| Formula | Symmetry | Functional | Volume [Å³/atom] | experiment |
|---|---|---|---|---|
| orthorhombic SnGe2S6 | Fdd2 | PBE | 31.1 | - |
| monoclinic Zr3MoC4 | C2/m | r2SCAN | 12.2 | - |
| tetragonal Cu2TcOCl4 | P4/m | r²SCAN+rVV10 | 23.2 | - |
| marcasite-type ruthenium diphosphide | - | PBEsol | 14.3 | volume = 14.42 Å³/atom (diffraction) |
| orthorhombic Bi2TeSeI2 | Pmn21 | HSE06+D3 | 32.5 | - |
| Cs3NiO2(SeO3) | P-1 | r²SCAN+U | 24.5 | - |
| triclinic lutetium hafnate | P1 | r2SCAN | 12.3 | - |
| HfMoO4(TeO3) | P3m1 | r2SCAN | 14.8 | - |